DFT results

At the hybrid DFT (HSE06) level, the N_O defect in YScO3 (Ibca, #73) (16f lattice site located at 0.12, 0.11, 0.16) shows a zero-phonon line for electron capture in charge state 0 of 3.21 eV, a Franck–Condon shift for electron capture at charge 0 of 1.14 eV, a mean energy of the phonons coupled to electron capture by a center of charge 0 of 57 meV, a lower bound on the Huang–Rhys factor S for electron capture in charge state 0 of 20.0, a classical barrier for electron capture by multiphonon emission at a center of charge 0 of 0.94 eV and a luminescence peak if a centre of charge 0 captures an electron radiatively of 2.07 eV. At the r²SCAN+rVV10 level, FrMgP (P4/nmm, #129) shows an E_f of -0.77 eV/atom. According to DFT (r2SCAN), Ti4FeCoRh4Sn4 (P-42m) has a largest site-resolved magnetic moment of 2.57 μB, a μ_0M_s of 0.04 T, an abs((N_↑ − N_↓)/(N_↑ + N_↓)) at EF of 3 % and a magnetic energy difference ΔE = E_other − EFM (lowest-energy other order) of -74 meV per magnetic atom. At the r²SCAN+rVV10 with HSE06 band edges level, SiC2N4(100) (Pn-3m) covered by Cr(100) (Im-3m) (remark: this method failed a lab check: a barrier's change between two metals on one substrate) shows a barrier height ΦBn of 2.76 eV and a barrier height ΦBp of 2.80 eV. At the DFT (r2SCAN) level, Rb2CuF6 (I4/mmm, #139) shows an energy above the convex hull of 0.0 meV atom⁻¹, an E_coh of 3.40 eV/atom and a density of 3.86 g cm⁻³. At the SevenNet-l3i5 (machine-learned potential) level, Se substituting for O (site 3 of 4) in La3AlO6 (Cmc21) (1 in 24) shows a substitutional energy of 3.93 eV. According to r²SCAN+SOC, Bi substituting for Si in Sr3Pd7Si2 (C2/m) (1 in 6) (remark: doubtful: it includes the strain energy of another functional's geometry) has a substitutional energy of 2.13 eV. According to hybrid DFT (HSE06), KIrGe (P4/nmm, #129) has a computed bandgap of 0.00 eV. According to DFT (r2SCAN), CsGd(SeO4)2 (P-3) has an average QTAIM atomic volume of Cs of 37.6 Å^3, an average QTAIM atomic volume of Gd of 15.0 Å^3, an average QTAIM atomic volume of Se of 8.5 Å^3 and an average QTAIM atomic volume of O of 18.8 Å^3. According to r²SCAN+rVV10, Sb2Se2S (1 0 0) (Pnma, #62) has a surface energy γ of 0.21 J/m². At the DFT (r2SCAN) level, the neutral v_C defect in Nb2SnC MAX phase (C-rich) shows an unrelaxed E_form of 2.19 eV and a ΔM_net of 0.0 μB. According to hybrid DFT (HSE06), KMo2(P2O7)2 (P-1, #2) has a computed smallest direct band-gap energy Eg,dir of 1.07 eV. According to DFT (r2SCAN), a substitutionally disordered alloy of Ga0.5Mn0.5Ni (Pm-3m, #221) (remark: The cell didn't keep the structure that is given, since it was strained by 7%, so its values are those of a distorted form) has an average sphere-integrated spin moment magnitude per Mn atom of 3.71 μB and an average sphere-integrated spin moment magnitude per Ni atom of 0.59 μB. At the hybrid DFT (HSE06) level, LiGaTeS (Pna2_1, #33) shows a computed bandgap of 3.10 eV. At the DFT (r2SCAN) level, Sc5P4O (I4) shows a shortest Sc–O bond length of 2.04 Å and a shortest Sc–P bond length of 2.59 Å. At the DFT (r2SCAN) level, SrSbF5 (Pbcm, #57) shows an electron effective mass m* of 0.74 m_0. According to r²SCAN+U, K5CuO2(O2) (Cc, #9) has a G-modulus of 9 GPa and a Young's modulus of elasticity of 24 GPa. According to r²SCAN with spin–orbit coupling, Ta2CrCo3 (R-3m, #166) has a Ta orbital magnetic moment (spin quantization axis along c) of -0.019 μB, a Cr orbital magnetic moment (spin quantization axis along c) of -0.038 μB, a Co orbital magnetic moment (spin quantization axis along c) of 0.113 μB, an orbital moment of Cr for a-axis magnetisation of -0.019 μB and an orbital moment of Co for a-axis magnetisation of 0.114 μB. According to r²SCAN+U, Pr2CuFeO6 (P2_1/c, #14) has an E_f of -2.50 eV/atom. According to DFT (r2SCAN), HfCrGa5 (P4/mmm) has a largest local spin moment inside an integration sphere of 2.62 μB. At the DFT (r2SCAN) level, Zr2Si (I4/mcm, #140) shows a ΔVZP/V_static of 0.37 % of volume, an equilibrium volume at 300 K of 19.55 Å³/atom, a mass density at 300 K of 5.96 g cm⁻³, a static bulk modulus of 131 GPa, a modulus of hydrostatic compression at a temperature of 0 K of 129 GPa and a modulus of hydrostatic compression at a temperature of 300 K of 128 GPa. When Zr2Si (I4/mcm) is measured, the volume is 19.29 Å³/atom (diffraction) and the density is 5.96 g/cm³ (C16, calculated from X-ray cell). According to PET-OMat-S (machine-learned potential), ordered Sn0.4Ge0.6S0.2Se0.8 (R3m, #160) has an incompressibility of 33 GPa. According to r²SCAN shifted to the HSE06 gap, CsClO3 (R3m, #160) has an absorption threshold for vertical transitions at α = 1 μm⁻¹ of 6.99 eV, a computed onset energy in excess of the band gap Eg of 0.00 eV, an absorption threshold for vertical transitions at α = 10 μm⁻¹ of 7.24 eV, an α_dir(589 nm) of 0.00 per μm and an ideal solar conversion efficiency of a 0.5 micron thick PV cell without phonon-assisted absorption of 0.0 %. At the r²SCAN+rVV10 level, an Y3TaO7(110) (C222_1)/SnSb2Te4(0001) (R-3m) stack shows a work of separation W_sep of 0.405 J/m², a shortest interatomic distance across the interface of 2.66 Å and a dipole-induced potential shift at the interface of 0.197 eV.